DFT results

chalcopyrite AgAlTe2, Te-on-Al antisite defect / r2SCAN+rVV10 with HSE06 band edges / ZPL energy for electron capture by the 0 charge state 1.14 eV / reorganization energy for electron capture by the q = 0 defect 0.29 eV / PL band maximum ħω_max for radiative capture of a CBM electron in charge state 0 0.85 eV / PL band width W(300 K) for electron capture by the 0 state 0.29 eV
H-type La2Si2O7, interstitial La / r2SCAN with HSE06 band edges (remark: further charges may be stable) / luminescence band width at 300 K for capture of a hole by the defect with charge +2 0.56 eV
gallium arsenide GaAs in P4_2/mnm, +2.4% biaxial strain in the (001) plane / DFT (LDA) (remark: without LO-TO splitting) / highest optical phonon frequency at Γ 277 cm⁻¹; vs observed: unstrained GaAs (F-43m): highest zone-centre phonon = 268.2 cm⁻¹ (far-infrared ellipsometry)
Zr-Cr-Ga compound Zr3Cr2Ga6 in Pmmn / DFT-r2SCAN (remark: metallic, and in good metals electrons carry most of the heat) / ratio of bulk modulus to shear modulus 1.47 / longitudinal elastic wave velocity (v_l) 5.40 km s⁻¹ / sound velocity v_T (shear mode) 3.22 km s⁻¹ / average acoustic velocity 3.57 km s⁻¹ / θ_Debye 412 K / minimum lattice thermal conductivity κ_min 0.99 W/m·K
Mg30FeVO32 in P4/mmm / r2SCAN+U / iron site moment 3.45 μ_B / vanadium site moment 2.23 μ_B
half-Heusler HfNiSn in F-43m, (331) surface, no spin / r2SCAN+rVV10 (remark: may be polar) / surface energy σ 2.42 J m-2
Sr-Pd-Al compound SrPdAl2 in P2_1/m / DFT-PBEsol (remark: doubtful: it relaxed to a cell whose proportions differ from the given one's by over 8%) / cell volume per atom 21.8 Å³/atom
Ba2AgZn3Sn4 in P-4m2 / DFT-r2SCAN / average interband contribution to Im(ε) in the 800–2500 nm range 24
Ag10Ge4O13 in P-1 / DFT-r2SCAN / calculated VBM–CBM gap 0.28 eV
platinum copper antimonide Pt4Cu3Sb in I4/mmm / DFT-r2SCAN / average interband contribution to Im(ε) in the 800–2500 nm range 21
antiperovskite Co3SnC / DFT-r2SCAN / slope of ln(magnetic moment) vs. ln(volume) 1.05 / bulk modulus (K) 218 GPa
BaCuIn2Sn in I4mm / DFT-r2SCAN / transition temperature T_c calculated with μ* set to 0.10 0.37 K / transition temperature T_c calculated with μ* set to 0.16 0.00 K